| crystal | space group | system | theory | calculated Eg [eV] | measured |
|---|---|---|---|---|---|
| monoclinic Sr2EuRhO6 | P21/c | - | DFT-r2SCAN | 0.0 | - |
| monoclinic MgZnHfTiN4 | P2/m | -1.2% isotropic strain within the (001) plane | v2-sregTM | 0.9 | - |
| tetragonal HfThI8 | I-4m2 | - | EV93 | 1.8 | - |
| In3AsS3 | Cm | - | SCAN0 | 2.0 | - |
| monoclinic Cu2SiS3 | Cc | +3% biaxial (001) strain at constant perpendicular cell length | DFT-PBEsol | 0.9 | unstrained Cu2SiS3 (Cc): band gap = 2.56 eV (powder) |
| monoclinic InAl5 | P2/m | - | DFT-PBEsol | 0.0 | - |
| cubic Li6MgF8 | Fm-3m | - | DFT-HSE06 | 11.0 | - |
| SnGeO4 | Cmmm | - | DFT-r2SCAN | 1.8 | - |
| Na2MgPbSe4 | I-4 | at 1 GPa | DD-r2SCANH | 2.5 | - |
| tetragonal Pd2AgGe | P4/mmm | - | PBEsol+SOC | 0.0 | - |
| Hf3AuCN | P-3m1 | - | DFT-r2SCAN | 0.0 | - |
| YPd2Ge2 | I4/mmm | - | DFT-HSE06 | 0.0 | - |